delta-AuSn (P63/mmc): theory against experiment

Superconducting temperature. Calculations give 0.56 K with PBEsol + spin-orbit coupling, by McMillan's formula, 0.48 K with PBEsol + spin-orbit coupling, 0.74 K with r²SCAN, 0.5 K with anisotropic Eliashberg theory in PBEsol, 0.8 K with Eliashberg theory (on r²SCAN's linear response, with PBEsol's spin-orbit correction), by isotropic Eliashberg theory, 0.85 K with r²SCAN, by McMillan's formula, 0.57 K with PBEsol + spin-orbit coupling, by Allen and Dynes formula, 0.87 K with r²SCAN, by Allen and Dynes formula, 0.8 K with anisotropic Eliashberg theory in r²SCAN, 0.7 K with isotropic Eliashberg theory in r²SCAN and 0.4 K with isotropic Eliashberg theory in PBEsol. Measurements give 1.25 K (B8_1).

Formation energy. Calculations give -0.211 eV/atom with GGA-PBEsol, -0.139 eV/atom with r²SCAN+SOC, -0.132 eV/atom with r²SCAN+D3, -0.166 eV/atom with OFR2, -0.158 eV/atom with BLYP, -0.195 eV/atom with AM05, -0.117 eV/atom with RPA@r²SCAN, -0.186 eV/atom with GGA-PBE, -0.135 eV/atom with HSE, -0.211 eV/atom with SCAN, -0.088 eV/atom with B3LYP, -0.11 eV/atom with PBE0, -0.178 eV/atom with optB88-vdW and -0.143 eV/atom with HSE06+D3. Measurements give -30.8 kJ/mol, or -0.1596 eV/atom (formation enthalpy, solution calorimetry), -30.5 kJ/mol, or -0.158 eV/atom (formation enthalpy, hexagonal, 298 K) and -30.1 kJ/mol, or -0.156 eV/atom (formation enthalpy, NiAs type, 298 K).

Poisson's ratio. Calculations give 0.381 with GGA-PBEsol, 0.388 with LDA, 0.372 with optB88-vdW, 0.38 with PBE+D3(BJ), 0.378 with r²SCAN, 0.369 with PET-OMat-S (machine-learned potential), 0.362 with PET-OMAD-S (machine-learned potential) and 0.377 with HSE. In the lab it is 0.3 (hexagonal, resonance).

Young's modulus. Calculations give 67.53 GPa with LDA, 60.77 GPa with HSE, 70.1 GPa with PET-OMAD-S (machine-learned potential), 64.48 GPa with GGA-PBEsol, 61 GPa with PBE+D3(BJ), 67 GPa with r²SCAN+rVV10, 50.75 GPa with optB88-vdW, 55.95 GPa with GGA-PBE, 42.04 GPa with MACE-MPA-0 (machine-learned potential), 64 GPa with r²SCAN and 52.63 GPa with PET-OMat-S (machine-learned potential). Experiment gives 71 GPa (δ, bulk specimen, resonance) and 87 GPa (δ, bulk specimen, nanoindentation).

Melting point. Calculations give 628 K with GGA-PBEsol. Experiment gives 419.3 °C, or 692.5 K (δ).

Heat capacity at 300 K. Calculations give 50.72 J/(K mol AuSn) with GGA-PBEsol. Experiment gives 12.06 cal/(mol K) (heat capacity, 298.15 K), 49.41 J/(mol K) (heat capacity, 298 K) and 12.263 cal/(mol K) (heat capacity, 298 K).